Q: What does r2SCAN+D4 give for garnet-type Al₂Co₃Si₃O₁₂?
A: The lattice constant a is 11.410 Å.
Measurements on it find a = 11.46 Å (diffraction).

Task: estimate the r2SCAN meta-GGA result for orthorhombic ordered Sn₀.₁₂₅Si₀.₈₇₅ [Pmm2] (pressure: 1 GPa).
Answer: lattice constant a 3.922 Å, lattice constant b 7.863 Å, lattice constant c 5.558 Å, density 3.054 g/cm³, mean distance to the nearest neighbour 2.373 Å and shortest distance from Sn to its first shell of neighbours 2.530 Å

Q: What does DFT (PBEsol) give for Pt3Ni4Cu [I4/mmm]?
A: The lattice constant a is 3.733 Å, the lattice constant c is 14.23 Å, the density is 14.80 g/cm³, the mean distance to the nearest neighbour is 2.567 Å, the shortest distance from Cu to its first shell of neighbours is 2.556 Å and the longest distance from Cu to its first shell of neighbours is 2.640 Å.

Q: What does r2SCAN meta-GGA give for a N-for-O substitution (site 3 of 4) in triclinic CuRb₄Si₂O₇ [P-1] (substitution level 1/14)?
A: The lattice constant a is 6.288 Å, the lattice constant b is 7.192 Å, the lattice constant c is 7.179 Å, the mean distance from the doped site to its nearest neighbour is 1.705 Å and the change in volume per atom is 1.189 %.

Task: estimate the r2SCAN meta-GGA result for Si5GeSn4 [Imm2].
Answer: lattice constant a 4.181 Å, lattice constant b 4.187 Å and lattice constant c 29.66 Å

Task: estimate the HSE06 hybrid DFT result for orthorhombic indium gallium aluminum arsenide InGa₂AlAs₄ [Amm2] (under uniaxial strain of -2% in the [100] direction).
Answer: lattice constant a 4.011 Å, lattice constant b 8.188 Å, lattice constant c 11.70 Å, density 5.022 g/cm³, mean distance to the nearest neighbour 2.473 Å and shortest distance from Ga to its first shell of neighbours 2.443 Å

Task: estimate the HSE06 hybrid DFT result for a K-for-Cs substitution (next to 2 Cs and 8 I) in tetragonal cesium lanthanum iodide Cs₃LaI₆ [P4₂/m] (substitution level 1/12).
Answer: lattice constant a 10.75 Å, lattice constant c 8.901 Å, mean distance from the doped site to its 10 nearest neighbours 3.997 Å and change in volume per atom -0.843 %

Q: What does r2SCAN meta-GGA give for tetragonal Ga₇N₅P₂ [I-4m2] (under uniaxial strain of +1% in the [001] direction)?
A: The lattice constant a is 3.385 Å, the lattice constant c is 33.37 Å, the density is 5.387 g/cm³, the mean distance to the nearest neighbour is 2.038 Å, the shortest distance from P to its first shell of neighbours is 2.265 Å and the longest distance from P to its first shell of neighbours is 2.265 Å.

Task: estimate the r2SCAN+D4 result for monoclinic CuHgSe₂O₆ [P2₁/c].
Answer: lattice constant a 7.544 Å, lattice constant b 10.352 Å, lattice constant c 7.440 Å and cell angle β 94.50 degrees

Q: What does r2SCAN+rVV10 give for HfZrTiSe6 [P312]?
A: The lattice constant a is 6.417 Å, the lattice constant c is 6.161 Å, the density is 5.981 g/cm³ and the mean distance to the nearest neighbour is 2.603 Å.

Q: What does HSE06 hybrid DFT give for MgHgS2 [Cm] (+1% biaxial strain in the (001) plane)?
A: The lattice constant a is 13.73 Å, the lattice constant b is 4.156 Å, the lattice constant c is 6.976 Å, the density is 4.914 g/cm³, the mean distance to the nearest neighbour is 2.484 Å and the shortest distance from Hg to its first shell of neighbours is 2.567 Å.

Q: What does DFT (PBEsol) give for MgWRh2 [P4/mmm]?
A: The lattice constant a is 2.845 Å, the lattice constant c is 7.222 Å, the density is 11.76 g/cm³ and the mean distance to the nearest neighbour is 2.689 Å.

Q: What does rVV10 give for tetragonal rubidium copper titanium sulfide Rb₂Cu₂TiS₄ [P4₂/mcm]?
A: The lattice constant a is 5.627 Å and the lattice constant c is 13.212 Å.
Experimentally, it has a = 5.605, c = 13.154 Å (153 K, diffraction).

Task: estimate the r2SCAN meta-GGA result for rhombohedral Zn₂KBO₃Br₂ [R32].
Answer: lattice constant a 4.967 Å, lattice constant c 28.36 Å, density 3.194 g/cm³, mean distance to the nearest neighbour 1.942 Å and mean distance from Zn to its 3 nearest neighbours 1.947 Å
Experiment gives it a = 4.962, c = 28.199 Å (293 K, X-ray diffraction).

Task: estimate the r2SCAN meta-GGA result for monoclinic calcium gallium oxide CaGa₄O₇ [C2/c].
Answer: lattice constant a 13.11 Å, lattice constant b 9.120 Å, lattice constant c 5.617 Å and β of the conventional cell 104.8 °

Task: estimate the r2SCAN meta-GGA result for Y substituting for Cr (12-fold site) in Cr [Pm-3n] (1 in 32).
Answer: lattice constant a 4.567 Å, mean distance from the doped site to its 12 nearest neighbours 2.725 Å and change in volume per atom 3.956 %

Task: estimate the DFT (PBEsol) result for V3Mn2ReCo3Pt3 [P-1] (remark: doubtful).
Answer: lattice constant a 5.156 Å, lattice constant b 5.225 Å, lattice constant c 6.372 Å, density 13.44 g/cm³, mean distance to the nearest neighbour 2.566 Å and shortest distance from Co to its first shell of neighbours 2.558 Å

Q: What does revTPSS give for orthorhombic HfAu₃ intermetallic [Pmmn]?
A: The lattice constant a is 4.777 Å, the lattice constant b is 5.988 Å and the lattice constant c is 4.899 Å.

Q: What does HSE06 hybrid DFT give for monoclinic Ca₄Sr₂SeTe₅ [C2/m]?
A: The lattice constant a is 7.860 Å, the lattice constant b is 13.62 Å, the lattice constant c is 7.855 Å, the density is 4.408 g/cm³, the mean distance to the nearest neighbour is 3.141 Å and the β of the conventional cell is 109.5 °.

Task: estimate the r2SCAN meta-GGA result for a Zn-for-Al substitution in orthorhombic AlGaNAs [Pmn2₁] (substitution level 1/8).
Answer: lattice constant a 3.462 Å, lattice constant b 7.290 Å, lattice constant c 4.956 Å, mean distance from the doped site to its 3 nearest neighbours 2.128 Å and change in volume per atom 0.183 %

Task: estimate the AM05 result for monoclinic Zn₂MoO₇Te [P2₁].
Answer: lattice constant a 5.157 Å, lattice constant b 8.621 Å, lattice constant c 7.288 Å and cell angle β 100.89 degrees

Task: estimate the r2SCAN meta-GGA result for a Co-for-Cu substitution in tetragonal silver copper vanadium telluride Ag₂CuVTe₄ [P-42m] (substitution level 1/4).
Answer: lattice constant a 6.364 Å, lattice constant c 5.968 Å, mean distance from the doped site to its 4 nearest neighbours 2.513 Å and change in volume per atom -0.177 %

Task: estimate the r2SCANh result for cubic barium nickel tungsten oxide Ba₂NiWO₆ [Fm-3m].
Answer: lattice constant a 8.058 Å
Experimentally, it has a = 8.075 Å (polycrystal, powder X-ray diffraction).

Task: estimate the vdW-DF2 result for 1T-NiTe₂.
Answer: lattice constant a 4.019 Å and lattice constant c 5.783 Å
When it is measured, a = 3.869, c = 5.308 Å (melonite, cadmium iodide type).